## MgGaSnN3 [Cc]
HSE06 results
calculated widest gap near the Fermi level: 2.430 eV
calculated gap between filled and empty levels: 2.430 eV

## NbAgRb2Se4 [Fddd]
r²SCAN+rVV10 results
shear modulus: 8.9 GPa
Young's modulus: 23.2 GPa
Poisson ratio: 0.30
density: 4.52 g/cm³
hydrostatic bulk modulus: 18.4 GPa
universal anisotropy index: 1.7

## cesium scandium vanadium fluoride CsScVF$_{6}$ [Imma]
r²SCAN+U results
hole mass (along a): 2.4 m_e
hole mass (along c): 23 m_e
hole mass (along b): 44 m_e

## strontium molybdate(VI) [P2$_{1}$/c]
r²SCAN+U results
share of the heat-carrying phonons' scattering that is by four-phonon collisions at 300 K by the Boltzmann equation in r2SCAN+U: 28.7 %

## Mg-Au-Ga compound Mg$_{7}$Au$_{2}$Ga [P3m1]
r2SCAN results
formation energy: -0.3 eV per atom

## hafnium ruthenium carbide Hf$_{4}$Ru$_{12}$C$_{3}$ [P4/mmm]
r2SCAN results
mean Bader basin volume (Hf): 12.3 Å³
mean Bader basin volume (Ru): 15.8 Å³
mean Bader basin volume (C): 7.4 Å³

## WMo$_{3}$Te$_{4}$Se$_{4}$ [P3m1]
r²SCAN+rVV10 results
bulk over shear modulus: 1.37
longitudinal sound speed: 3.39 km/s
transverse sound speed: 2.06 km/s
mean sound speed: 2.28 km/s
Debye temperature: 238 K
minimum lattice thermal conductivity: 0.52 W/(m K)

## Ir-Zn compound IrZn$_{2}$ [I4/mmm]
r2SCAN results
electrons per atom (filled shells, Ir 5d): 8.5
band centre from the Fermi level (filled shells, Ir 5d): -2.60 eV
electrons per atom (filled shells, Zn 3d): 10
band centre from the Fermi level (filled shells, Zn 3d): -7.42 eV

## Ba$_{6}$As$_{2}$PTe [P2$_{1}$/c]
r²SCAN+rVV10 results
magnetisation: 0.027 T
spin polarisation at Fermi level: 86 %

## indium fluoride In$_{2}$F$_{3}$ [C2/m]
HSE06 + spin-orbit coupling results
undoped conductivity over relaxation time (best conducting, 900 K): 0.00023 ×10¹⁸ per Ω m s
undoped conductivity over relaxation time (second, 900 K): 0.00010 ×10¹⁸ per Ω m s
undoped conductivity over relaxation time (third, 900 K): 6.3e-05 ×10¹⁸ per Ω m s

## Mn-Au-Zn compound MnAuZn [P$\bar{6}$2m]
r2SCAN results
field gradient Vzz (Mn): 0.88 ×10²¹ V/m²
field gradient's asymmetry (Mn): 0.55
quadrupole coupling size (Mn): 7.03 MHz
highest NQR line (Mn): 2.00 MHz
field gradient Vzz (Zn): 3.98 ×10²¹ V/m²
field gradient's asymmetry (Zn): 0.01

## Mo-Pt-Ga compound Mo$_{6}$PtGa [Pm$\bar{3}$]
r2SCAN results
lattice constant a: 4.964 Å
density: 11.41 g/cm³
mean distance to the nearest neighbour: 2.520 Å

## Zr-Ti-Zn compound ZrTi$_{5}$Zn$_{4}$ [P4/mmm]
r2SCAN results
interband ε2 (0.5 eV): 58
interband ε2 (0.75 eV): 46
interband ε2 (1 eV): 35
interband ε2 (1.25 eV): 32
interband ε2 (1.5 eV): 28
interband ε2 (2 eV): 22

## MgCO3 [Pnma]
r2SCAN results
formation energy: -2.2 eV per atom
expt.: MgCO3 (R-3c): formation enthalpy = -1095.8 kJ/mol, or -2.2714 eV/atom (298 K)

## Gd-Y-Ru-Pd compound GdYRu$_{2}$Pd$_{2}$ [Imm2], SL with (m, n) = (1, 1)
r2SCAN results
magnetic moment: 1.2 μB per atom

## Ca$_{6}$Sb$_{3}$P(10$\bar{1}$) [P2$_{1}$/c], Ca-terminated, with Ca and Ca beneath, from the bulk band edges
r²SCAN+rVV10 results
surface electron affinity: 2.4 eV

## potassium plutonium chloride K$_{2}$PuCl$_{6}$ [C2/m]
r²SCAN+U results
calculated least direct gap: 1.68 eV
calculated band gap with spin-orbit coupling: 1.47 eV

## CaPbGeBr6 [P-31c]
r²SCAN+rVV10 results
volume: 32 Å³ per atom

## C3H5P3O8 [Cmc21]
mTASK results
electron effective mass: 3.20 electron masses

## La$_{2}$Fe$_{2}$O$_{3}$S$_{2}$ [I4/mmm]
r2SCAN results
gap slope with pressure: -2.9 meV/GPa
calculated gap slope with log volume: 0.26 eV
calculated least direct gap slope with log volume: 0.24 eV
log moment slope with log volume: 0.11
hydrostatic bulk modulus: 88.7 GPa

## non-crystalline ZrHfTiO$_{x}$ (Zr:Hf:Ti = 54:27:19)
r²SCAN+rVV10 results
remark: a learned potential made the glass
harmonic heat capacity (100 K): 0.157 J/(g K)
harmonic heat capacity (150 K): 0.246 J/(g K)
harmonic heat capacity (200 K): 0.316 J/(g K)
harmonic heat capacity (250 K): 0.368 J/(g K)
harmonic heat capacity (300 K): 0.406 J/(g K)
harmonic heat capacity (400 K): 0.454 J/(g K)

## Na$_{5}$Eu$_{4}$Si$_{4}$O$_{16}$F [I$\bar{4}$]
r2SCAN results
elastic constant (C16): -2.0 GPa

## Na$_{2}$GeSe$_{3}$ [P2$_{1}$/c]
r²SCAN+rVV10 results
hole mass (at 3° from c): 0.38 m_e
hole mass (along b): 1.2 m_e
hole mass (at 3° from the normal to the bc plane): 3.5 m_e

## rubidium cadmium chromium chloride Rb$_{2}$CdCrCl$_{6}$ [I4/mmm]
r²SCAN+U+rVV10 results
effective density of valence states at 300 K: 1.9e+19 per cm³
distance to the next valence band of its spin: 1.41 eV
distance to the valence top of the other spin: 2.48 eV

## AlB2-type TiB2 [P6/mmm]
PBE+D3 results
isotropic shear modulus: 276 GPa
isotropic Young's modulus: 617 GPa
isotropic Poisson's ratio: 0.117
elastic constant C11: 688 GPa
elastic constant C12: 68.8 GPa
elastic constant C13: 113 GPa
expt.: shear modulus = 241 GPa (ceramic, ultrasonic velocity), Young's modulus = 550 GPa (ceramic, hot-pressed), Poisson's ratio = 0.11 (298 K), C11 = 654.4 GPa (single crystal, 300 K), C12 = 48.98 GPa (single crystal, 300 K), C13 = 101 GPa (hexagonal)

## iridium disulphide [Pnma], substitutional arsenic on the sulfur site, Wyckoff position 4c at (0.26, 0.25, 0.68), growth conditions giving the defect its lowest formation energy
r²SCAN with HSE06 band edges results
formation energy with Fermi level in mid gap: 0.56 eV

## La-Tl compound La$_{3}$Tl [Pm$\bar{3}$m]
r2SCAN results
states at Fermi level with spin-orbit coupling: 1.12 per eV per atom

## Li$_{2}$BaPH [Cmcm]
r2SCAN results
energy above hull: 0.0 meV/atom
cohesive energy: 3.06 eV/atom
density: 3.42 g/cm³

## lead hafnium bromide PbHfBr$_{6}$ [C2/m]
r²SCAN+rVV10 results
electrons per atom (filled shells, Pb 6s): 2.0
band centre from the valence band top (filled shells, Pb 6s): -6.51 eV
electrons per atom (filled shells, Pb 6p): 1.3
electrons per atom (filled shells, Hf 5d): 2.5
electrons per atom (filled shells, Br 4p): 5.3
band centre from the valence band top (filled shells, Br 4p): -1.72 eV

## Ti6Ni7Al16 [Fm-3m]
r2SCAN results
resistivity rise at 300 K: 0.38 % per K
resistivity at 77 K: 9.1 μΩ cm
resistivity of 8nm wire along best of three axes at 300 K: 110 μΩ cm
current weighted mean free path at 300 K: 6.5 nm
Drude lifetime at 300 K: 14 fs
electronic thermal conductivity by Wiedemann Franz at 300 K: 12 W/(m K)

## AgCuRuO4 [Imma]
r²SCAN+U results
other spins edge below the valence band top: 0.05 eV
other spins edge above the conduction band bottom: 1.14 eV

## zirconium disulphide [P6$_{3}$mc], uniaxial [0001] strain of +1.2%
PET-OMat-S+D3(BJ) (machine-learned potential) results
volume: 22 Å³ per atom